Simulation summary

formula	symmetry	system	theory	remark	result	measured
AgSnO(PO4)	C2/c	at 600 K	r²SCAN	-	a-axis phonon thermal conductivity κph 1.2 W m⁻¹ K⁻¹; phonon thermal conductivity along b 1.5 W m⁻¹ K⁻¹; LTC along the c-axis 1.3 W m⁻¹ K⁻¹	-
Ba2AlSbO6	Fm-3m	-	HSE	doubtful	direction-averaged hole mass mh (harmonic mean) 0.962 mₑ	-
Ni2Co2PtAl5	C2/m	-	GGA-PBEsol	-	⟨d⟩ from the Ni site to its 14 NNs 2.668 Å	-
GaTaO4	Pnc2	-	r²SCAN	-	a-axis lattice constant 4.935 Å; lattice parameter b 4.637 Å; c-axis length 5.575 Å	-
RhAl5	Pmma	-	r²SCAN	-	ΔEf -0.40 eV/atom	-
Zr4CO	Pnc2	-	r²SCAN	-	elastic modulus c11 308 GPa; elastic modulus c12 87.6 GPa; elastic modulus c13 97.5 GPa; elastic modulus c22 272 GPa; elastic modulus c23 109 GPa; elastic modulus c33 283 GPa	-
K3ReO2(CN)4	P-1	-	r²SCAN	without LO-TO splitting	highest optical phonon frequency at Γ 2193 cm^-1	-
Ba2PtGe	Amm2	-	r²SCAN	-	CIELAB lightness L* 69; a* value -6; CIELAB b* 0.00; C* 6	-
La4AsTe7	P-4m2	-	r²SCAN	-	compression modulus 58 GPa	-
Al3C	P21/c	-	r²SCAN	-	volume 13.8 Å³/atom	-
KTl2MoF6	Fm-3m	-	r2SCAN+U	-	3p orbital population per K atom (occupied states) 6.0; DOS-weighted average of E − E_VBM over occupied K 3p states -11.83 eV; 6s orbital population per Tl atom (occupied states) 1.9; DOS-weighted average of E − E_VBM over occupied Tl 6s states -4.38 eV; 6p orbital population per Tl atom (occupied states) 0.4; DOS-weighted average of E − E_VBM over occupied Tl 6p states -4.51 eV	-
C20H14MnO10	P-1	-	r2SCAN+rVV10	-	opposite-spin valence band edge below the VBM 2.02 eV; opposite-spin conduction band edge above the CBM 0.03 eV	-
tetragonal scheelite BiVO4	-	-	r2SCAN+D3(BJ)	without LO-TO splitting	highest optical phonon frequency at Γ 829 cm^-1	BiVO4 (C2/c): highest zone-centre phonon 831 cm⁻¹ (295 K, Raman scattering)
TaVMoRu	P4mm	-	r²SCAN	-	resistivity–mean free path product along the worst axis 17.0 ×10⁻¹⁶ Ω m²	-
4H-SiC	-	2.5 GPa	DFT-LDA	-	calculated energy band gap 2.20 eV	SiC (4H, P63mc) at ambient pressure: band gap 3.2 eV (298 K)
LaPbSbO6	P312	-	GGA-PBEsol	-	volume 14.8 Å³/atom	-
RbCu2TaTe4	Ama2	temperature: 300	Boltzmann equation in PET-MAD, on a structure that the potential relaxed and DFT didn't	-	coherence fraction κC/κL at room temperature (MLIP, BTE) 24.88 %; relative contribution of four-phonon processes to the scattering of heat-carrying modes at room temperature, from the Boltzmann transport equation with a machine-learned potential 19.1 %; phonon mean free path at 50% cumulative lattice thermal conductivity at room temperature (BTE, machine-learning potential) 4.1 nm; phonon thermal conductivity along a at room temperature from the BTE with MLIP force constants 0.28 W m⁻¹ K⁻¹; κL along b at room temperature (BTE, MLIP) 0.19 W m⁻¹ K⁻¹; κL along c at room temperature (MLIP-BTE) 0.44 W m⁻¹ K⁻¹	-
Ca3GeO5	P63mc	-	r²SCAN	-	compression modulus 98 GPa	-
HgPbMn2Te4	C2/m	-	r²SCAN	-	magnetic moment 1.13 μ_B/atom	-
CaNbO3	Pnma	at 300 K	r²SCAN	-	upper cut-off frequency enclosing 50% of the integrated spectral thermal conductivity κ(ω) 87 cm^-1; upper cut-off frequency enclosing 90% of the integrated spectral thermal conductivity κ(ω) 257 cm^-1	-
La2Cu2Ga3	Cmcm	-	r²SCAN	-	Im ε_inter at ħω = 0.5 eV 73; Im ε_inter at ħω = 0.75 eV 47; Im ε_inter at ħω = 1 eV 25; Im ε_inter at ħω = 1.25 eV 23; Im ε_inter at ħω = 1.5 eV 23; Im ε_inter at ħω = 2 eV 18	-
AlAs0.3125Sb0.6875–Hg0.375Zn0.625S0.25Se0.75 heterointerface, (110) orientation, at the in-plane lattice constant of InP	-	-	HSE06+SOC	-	valence band discontinuity ΔEv (positive if higher in AlAs0.3125Sb0.6875) 0.857 eV; calculated energy gap of AlAs0.3125Sb0.6875 1.180 eV; calculated energy gap of Hg0.375Zn0.625S0.25Se0.75 1.114 eV	-
15R-ZnS	R3m	holes	HSE06+SOC	-	absolute Seebeck coefficient S(T = 300 K) at doping level N = 1e+18 cm⁻³ 541 uV/K; absolute Seebeck coefficient S(T = 300 K) at doping level N = 1e+20 cm⁻³ 169 uV/K; absolute Seebeck coefficient S(T = 300 K) at doping level N = 1e+21 cm⁻³ 59 uV/K	-
ZnCoF4	P21/c	-	r2SCAN+U	-	Néel temperature 16 K; T_ord (mean field) 25 K; Weiss temperature -24 K; magnon energy bandwidth 4.3 meV; spin-wave velocity along the fastest direction 1.8 km s⁻¹; lowest magnon velocity 0.90 km s⁻¹	-